First-principles data

ZrGeO4 (space group I41/a) by optB86b-vdW => V/N 11 A^3/atom; vs experiment: volume = 10.41 Å³/atom (diffraction)
LiBiF4 (space group I41/a), (112) surface by r²SCAN+rVV10 => E$_{surf}$ 0.6 J/m²
C$_2$Hf$_5$N$_4$Ti (space group #164), $\mathrm{V_{Hf}}$ (q = 0) center (site 3 of 3), 36-atom host supercell by r²SCAN+SOC => mean density of states in a window of roughly ±0.4 eV centred on E$_F$ 0.231 states/eV per atom
Mg$_{0.938}$V$_{0.062}$S (space group #225), chemically disordered alloy by r2SCAN => V/N 18 A^3/atom